When GaPdZrLi (space group #216) is calculated with PBEsol+SOC, the computed smallest direct gap is 1.161 eV.
As measured, unstrained Ga2O3 (β, C2/m) has a smallest direct gap of 4.9 eV (ARPES). We ran DFT-HSE06 on Ga2O3 (space group #160) ((0001) biaxial strain, ε_∥ = -1.5%, ε_⊥ = 0) and found that its computed smallest direct gap is 4.056 eV.
When Zn2Hg2CdTe5 (space group #160) is calculated with DFT-HSE06, the computed smallest direct gap is 0.872 eV.
When the (110) surface of LiSb3O4Cl2 (space group Amm2) (5.6 Å film) is calculated with DFT-HSE06 (remark: doubtful: the cell's symmetry or starting geometry may have kept it from a lower structure), the computed smallest direct gap is 3.145 eV.
We ran DFT-HSE06 on WRh2O6 (space group #136) and found that its computed smallest direct gap is 1.345 eV.
When CuAl3As2Se2 (space group P-4m2) is calculated with DFT-HSE06, the computed smallest direct gap is 2.068 eV and the hole mass (harmonic mean over directions) is 0.406 m_e.
When AgNCO (space group #160) is calculated with GW (G₀W₀@r2SCAN), the computed smallest direct gap is 4.109 eV.
As measured, unstrained Bi2Se3 (R-3m) has a band gap of 0.3 eV (298 K). We ran BLYP on Bi2Se3 (space group #11) ((100) plane strained biaxially by -3%) and found that its computed smallest direct gap is 1.154 eV.
Experiment gives unstrained Zr3N4 (cubic (c-Zr3N4), I-43d) a band gap of 1.6 eV. When Zr3N4 (space group R-3m) (+1.6% biaxial strain in the (0001) plane, other dimensions held) is calculated with GW (G₀W₀@HSE06), the computed smallest direct gap is 1.835 eV.
We ran DFT-HSE06 on Ag2RuO2F4 (space group #12) ((010) biaxial strain, ε_∥ = -3%, ε_⊥ = 0) and found that its computed smallest direct gap is 2.042 eV.
When VNO2F6 (space group #65) (at 3 GPa) is calculated with DSH, the computed smallest direct gap is 7.907 eV.
We ran DFT-r2SCAN on InCuBa2O3S (space group #129) ([110]–[001] shear strain: +3%) (remark: doubtful: the cells may differ in a second way, such as a distortion that only some of them made, so their differences needn't come from the stated change) and found that its computed smallest direct gap is 0.887 eV.
We ran HSE06+D3(BJ) on PdSnS4 (space group C2/m) and found that its computed smallest direct gap is 1.616 eV.
When Sr2CaSnTe4 (space group P2/m) is calculated with HISS+SOC, the computed smallest direct gap is 2.380 eV.
We ran DFT-HSE06 on Cu3TaS2Te2 (space group Cmm2) and found that its computed smallest direct gap is 2.476 eV.
We ran DFT-HSE06 on Hg3Cd3S4Se2 (space group #156) and found that its computed smallest direct gap is 0.566 eV.
We ran DFT-HSE06 on ZnPbSSe (space group #186) and found that its computed smallest direct gap is 2.274 eV.
When a 2D sheet of Bi2Sb4S3Te6 (space group #8) (2-layer) is calculated with HISS, the computed smallest direct gap is 0.963 eV and the hole mass (harmonic mean over directions) is 0.460 m_e.
In experiments on unstrained RuP4 (r, CdP4 type, P21/c), the band gap is 0.38 eV (powder, 300 to 500 K, thermal gap, twice the resistivity activation energy, resistivity vs temperature). We ran HSE06@PBE on RuP4 (space group P21/c) (on the lattice of CdP4) and found that its computed smallest direct gap is 1.427 eV.
When SnMg3Si2O8 (space group #12) ((100) plane strained biaxially by +1%) is calculated with evGW0@PBEsol, the computed smallest direct gap is 4.383 eV.
We ran DD-RSH-CAM on Cs3AgMoWO8 (space group P3m1) (on the lattice of Cs3NaMoWO8) and found that its computed smallest direct gap is 7.964 eV.
When Hf2Ba3O7 (space group #139) is calculated with DFT-HSE06, the computed smallest direct gap is 5.276 eV.
We ran B3LYP on AlInSe3 (space group #161) and found that its computed smallest direct gap is 1.392 eV.
In the lab, BP (F-43m) shows a smallest direct gap of 4.25 eV (film, photo- and electroreflectance). When zinc-blende BP (space group #216) (under uniaxial strain of -3.6% in the [001] direction, other dimensions fixed) is calculated with r2SCANh, the computed smallest direct gap is 3.912 eV, the energy relative to the unstrained cell is 18.18 meV/atom and the uniaxial stress, positive in tension is -13.89 GPa.
We ran r2SCAN+rVV10 on ZnPb2O2Br2 (space group #12) and found that its computed smallest direct gap is 2.840 eV.
We ran DFT-HSE06 on KBC (space group #194) and found that its computed smallest direct gap is 1.675 eV and its median energy of the optical transitions is 3.802 eV.
When NaBaAlH6 (space group F-43m) is calculated with DD-r2SCANH, the computed smallest direct gap is 5.154 eV.
We ran DFT-HSE06 on TaRbP2O8 (space group #12) (under uniaxial strain of +1.5% in the [001] direction, other dimensions fixed) and found that its computed smallest direct gap is 5.129 eV.
We ran HISS on In5PSb4 (space group #160) ((0001) plane strained biaxially by +3%) and found that its computed smallest direct gap is 0.221 eV, its energy relative to the unstrained cell is 19.06 meV/atom and its mean in-plane stress, positive in tension is 2.994 GPa.
When the (100) surface of In5P4Sb (space group Imm2) (8.5 Å film) is calculated with sX-LDA, the computed smallest direct gap is 1.443 eV.
We ran HSE12 on AlCaSiH (space group #156) and found that its computed smallest direct gap is 1.890 eV.
We ran TASK on SnPbLi2S2Se2 (space group #3) ((001) biaxial strain, ε_∥ = +1.5%, ε_⊥ = 0) and found that its computed smallest direct gap is 3.120 eV.